crystal; space group; system; method; atomic volume [Å^3/atom]; lab value
monoclinic Sr3Tm2UP6; C2/m, monoclinic; -; r²SCAN+rVV10; 24.7; -
orthorhombic Pt5HgZn4; Cmcm, orthorhombic; -; r²SCAN; 15.0; -
orthorhombic TbPtSn; Pnma, orthorhombic; -; r²SCAN; 21.9; -
fcc germanium; -; -; r²SCAN; 19.0; Ge (Fd-3m): volume = 22.64 Å³/atom (298 K, diffraction)
KGeAsTe3; P21/m; -; r²SCAN+rVV10; 32.1; -
hexagonal NaBaAs; P-62m, hexagonal; -; MS-B86bl; 31.1; -
trigonal NbW3CN3; P3m1, trigonal; -; DFT-LDA; 10.2; -
trigonal RbNaCd2Sb2; P-3m1, trigonal; -; r²SCAN+rVV10; 30.4; -
tetragonal MnAlSn; P4/nmm, tetragonal; -; PET-OMat-S (machine-learned potential); 17.5; -
trigonal LiThPt2Ga2; P-3m1, trigonal; -; r²SCAN; 18.4; -
K2SnAs2; Ibam; +1.6% uniaxial strain along [010]; CHGNet 0.3.0+D3(BJ) (machine-learned potential); 31.5; -
ZnSnSb1.792As0.208; I-42d; random alloy; r²SCAN+rVV10; 30.4; -
rhombohedral BiAsSe3; R3m, rhombohedral; at 3 GPa; DFT-LDA; 23.1; -
tetragonal Tl5Br4F; I4/mmm, tetragonal; -; r²SCAN+rVV10; 32.5; -
Pd7Cd; Fm-3m; -; GFN1-xTB (tight binding); 15.9; -
AgPt; P4/mmm; 1 + 1 superlattice; HSEsol+SOC; 15.6; -